First-principles data

r2SCAN run on LaPd3 contact to Si(100) finished: interfacial energy = -0.45 J/m²
r2SCAN run on Sr7H12Cl2 (P-6) (remark: without LO-TO splitting) finished: highest optical phonon frequency at Γ = 1084 1/cm
r2SCAN run on Ti4NbC4 (I4/m) finished: cell parameter a = 6.933 Å, unit-cell edge length c = 4.302 Å
r2SCAN+rVV10 with HSE06 band edges run on 2H-tungsten diselenide (P63/mmc), sodium interstitial (Na_{i}), growth conditions most conducive to defect formation finished: formation energy (EF = Eg/2) = 1.37 eV
r2SCAN run on SmRuGe (P4/nmm) finished: shear modulus μ = 49 GPa, elastic modulus = 127 GPa
PBEsol run on MoCu2Ag (P4/mmm), constrained to the MoPt2Ag lattice finished: calculated bandgap = 0.00 eV
r2SCAN run on YThPt6 (P4/mmm) finished: principal component of the electric field gradient at the yttrium site = -0.22 ×10²¹ V/m², EFG asymmetry parameter η at the Y site = 0.00, EFG asymmetry parameter η at the Th site = 0.00
PBEsol run on KGaGeO4 (I-4), ε_[110] = -3%, uniaxial finished: harmonic mean of the directional hole effective masses = 4.041 m_e, energy difference ΔE with respect to the unstrained lattice = 2.864 meV per atom, uniaxial normal stress (compression negative) = -1.764 GPa
HSE06 run on beta-silicon nitride, complex formed by boron replacing silicon and hafnium replacing silicon (BSi–HfSi) (remark: some electrons of B_Si–Hf_Si(-3) may be the host's own) finished: net magnetic moment of the defect with charge -3 = 0 μ_B
r2SCAN run on Sc2AsTe (R-3m) finished: ħω_p,a = 4.2 eV, c-axis plasma frequency = 2.6 eV
r2SCAN run on tricobalt tetrasulfide (Co3S4) (Fd-3m), (311) surface plane, Co-terminated, with 3 S beneath, from the bulk band edges finished: surface electron affinity = 5.03 eV
r2SCAN + SOC run on HgAl2Se4 (Fd-3m), electrons finished: (PF/τ)_max (300 K) = 1.1 ×10¹⁰ W/(m K² s), (PF/τ)_max (600 K) = 4.1 ×10¹⁰ W/(m K² s), (PF/τ)_max (900 K) = 8.7 ×10¹⁰ W/(m K² s)
r2SCAN run on Mg3Pd2Hg3 (P-62m) finished: E_f = -0.42 eV per atom
r2SCAN run on TaNbZn4Tl2 (P4/mmm), 2 + 2 superlattice finished: N(E) within ~0.4 eV of EF = 0.265 states/eV per atom
r2SCAN run on TiP2O7 (P21/c) finished: energy above the ground-state hull = 10 meV per atom, cohesive energy of the solid = 5.82 eV per atom, ρ = 2.86 g/cm³; vs lab value: TiP2O7 (cubic, Pa-3): density = 3.106 g/cm³ (x-ray data)
r2SCAN+rVV10 shifted to the HSE06 gap run on In3AsTeSe2 (Cm) finished: refractive index n (λ → ∞) = 2.85, optical dielectric constant = 8.14, refractive index at 589 nm = 3.25, long-wavelength refractive-index anisotropy = 0.038, birefringence Δn at 589 nm = 0.156, optical absorption edge at 1 μm⁻¹ (direct transitions only) = 1.39 eV
r2SCAN run on Ba2SrSn2 (P4/mbm) finished: ρλ figure of merit along the worst transport axis = 73.1 ×10⁻¹⁶ Ω m², spin polarisation of the current = 20 %
r2SCAN run on ZrTi2O (Cmmm), titanium–zirconium anti-site defect pair, charge: 0 finished: formation energy of a close antisite pair = 0.54 eV
r2SCAN, from the Fermi surface run on HfN (P-6m2) finished: average plasma frequency = 0.66 eV; vs lab value: HfN (Fm-3m): plasma energy = 7.3 eV (film, 295 K, Drude-Lorentz fit to published optical spectra)
PBEsol run on KNa4CuO2Se (P4/mmm) finished: harmonic mean of the directional hole effective masses = 1.781 m_e, Voigt–Reuss–Hill shear modulus = 17.17 GPa, E_VRH = 44.25 GPa, second-order elastic constant C11 = 62.65 GPa, second-order elastic constant C12 = 17.11 GPa
PBEsol run on YBiO4 (C2/c) finished: CBM effective mass = 0.31 m_e
r2SCAN+rVV10 run on BiSn4Te3 (I4/mmm) finished: bulk modulus K = 48 GPa
r2SCAN run on AuAlTe2 (I-42d) finished: ρ = 6.63 g/cm³, cohesive energy of the solid = 3.23 eV per atom
r2SCAN run on MgInTiS4 (Imma) finished: energy above the ground-state hull = 55 meV per atom, cohesive energy of the solid = 4.24 eV per atom, ρ = 3.51 g/cm³